| formula | symmetry | case | theory | remark | average volume per atom [Å³/atom] | measured |
|---|---|---|---|---|---|---|
| Ti13Rh8Al9 | #160 | - | r²SCAN | - | 15.4 | - |
| CH3GeNO | #62 | - | PET-OMat-S+D3(BJ) (machine-learned potential) | - | 13.1 | - |
| La5Y4Mg | #123 | - | r²SCAN | - | 35.1 | - |
| ScHSSe | Cmc21 | - | MACE-MPA-0+D3(BJ) (machine-learned potential) | - | 20.5 | - |
| La2InBi5 | Cmmm | - | r2SCAN+rVV10 | - | 30.2 | - |
| Sr2Fe2Bi2N | #12 | - | PET-OMat-S (machine-learned potential) | not the ground state | 23.2 | - |
| YRh2 | Fd-3m | - | PBEsol | - | 17.2 | volume 17.49 Å³/atom (diffraction) |
| ordered In0.4Ga0.4Al0.2As | #119 | under biaxial strain of +0.8% in the (001) plane | r²SCAN | - | 25.2 | - |
| In5N2P2As | R3m | - | r²SCAN | - | 21.9 | - |
| Ba2Cd2Sb3 | C2/m | - | r2SCAN+rVV10 | - | 33.8 | volume 33.44 Å³/atom (170 K, diffraction) |
| Mn2NiIn | F-43m | - | r²SCAN | - | 14.9 | - |
| Ti3Nb2Ir | Cmmm | - | r²SCAN | - | 16.4 | - |
| ZnSe | #225 | - | HSE06+D3 | - | 18.0 | ZnSe (F-43m): volume 22.55 Å³/atom (diffraction) |
| La2Cu4ZnSi3 | #115 | - | r²SCAN | - | 17.2 | - |
| Li5SbO5 | C2/m | - | r²SCAN | - | 9.7 | volume 9.64 Å³/atom (diffraction) |
| NbPtS2TeSe | #1 | ordered P1 structure with 60% unlike-atom pairs | rev-vdW-DF2 | - | 21.6 | - |